AlAgZn in P$\bar{6}$m2 (constrained to the MgAgZn lattice) was studied in HSE06 hybrid DFT, where its computed band gap E$_g$ equals 0.0 eV.
Within DFT-LDA, FeC2N2S2 in C2/m (remark: not the ground state) is found to have a computed band gap E$_g$ of 0.0 eV. In the lab, FeC2N2S2 (C2/m) shows a band gap of 3.2 eV (powder, diffuse reflectance).
Within HSE06 hybrid DFT, K2PtCl6-type rubidium hexachlorozirconate is found to have a computed band gap E$_g$ of 4.8 eV.
Within r2SCAN meta-GGA, In$_4$GaAsSb$_4$ in R3m (external pressure of 3 GPa) is found to have a computed band gap E$_g$ of 0.0 eV.
Within HSE06 hybrid DFT, KEuPdO$_3$ in C2/m is found to have a computed band gap E$_g$ of 2.0 eV.
copper pyrovanadate in Fdd2 was studied in r²SCANh, where its computed band gap E$_g$ equals 2.8 eV. In the lab, it shows a band gap of 2.13 eV (powder, diffuse reflectance).
Within HSE06 hybrid DFT, C$_{32}$H$_{26}$N$_2$ in P$\bar{1}$ is found to have a computed band gap E$_g$ of 3.2 eV.
ScWN3 in Pm was studied in HSE06 hybrid DFT, where its computed band gap E$_g$ equals 1.4 eV.
Within HSE06 hybrid DFT, C$_{28}$H$_{22}$Br$_4$O$_4$ in P$\bar{1}$ is found to have a computed band gap E$_g$ of 1.3 eV.
Within HSE06 hybrid DFT, MgBe$_4$Se$_5$ in P2$_1$ is found to have a computed band gap E$_g$ of 4.3 eV.
Within HSE06 hybrid DFT, SrPbSn$_2$Se$_4$ in P2/m is found to have a computed band gap E$_g$ of 0.5 eV.
Within HSE06 hybrid DFT, NaCa$_2$LaO$_4$ in P2/m is found to have a computed band gap E$_g$ of 4.2 eV.
Within r2SCAN meta-GGA, Eu3Ga8 in Immm is found to have a computed band gap E$_g$ of 0.0 eV.
Al5As2Sb3 in R3m was studied in HSE06 hybrid DFT, where its computed band gap E$_g$ equals 1.1 eV.
LaAu$_2$O$_4$ in I4$_1$/a was studied in HSE06 hybrid DFT, where its computed band gap E$_g$ equals 0.0 eV.
Ta$_3$Co$_3$C in Fd$\bar{3}$m was studied in DFT (PBEsol), where its computed band gap E$_g$ equals 0.0 eV.
Within HSE06 hybrid DFT, a randomly substituted solid solution of YV$_{0.875}$Ti$_{0.125}$O$_3$ in Pnma is found to have a computed band gap E$_g$ of 1.1 eV.
Within HSE06 hybrid DFT, Ti4CN2 in I-4m2 is found to have a computed band gap E$_g$ of 0.0 eV.
TaNb$_2$Se$_6$H$_3$ in Cm was studied in rev-vdW-DF2, where its computed band gap E$_g$ equals 1.4 eV.
VBi in Pmma was studied in r²SCAN+rVV10, where its computed band gap E$_g$ equals 0.0 eV.
C$_4$O$_2$Se$_4$ in P2$_1$/c (-0.75% equibiaxial strain in (010)) was studied in DD-RSH-CAM, where its computed band gap E$_g$ equals 4.6 eV.
Within r2SCAN meta-GGA, Mg$_2$Cu$_2$Si in C2/c is found to have a computed band gap E$_g$ of 0.0 eV.
Within GW (G0W0@r²SCAN), α-cadmium diphosphide is found to have a computed band gap E$_g$ of 2.2 eV. In the lab, CdP2 (P43212) shows a band gap of 2.06 eV (single crystal, 300 K).
TiO2(B) in C2/m (+0.5% uniaxial strain along [100]) was studied in TPSS, where its computed band gap E$_g$ equals 2.9 eV. When TiO2 (TiO2 (B), C2/m) is measured, the band gap is 3.0 eV (n-type).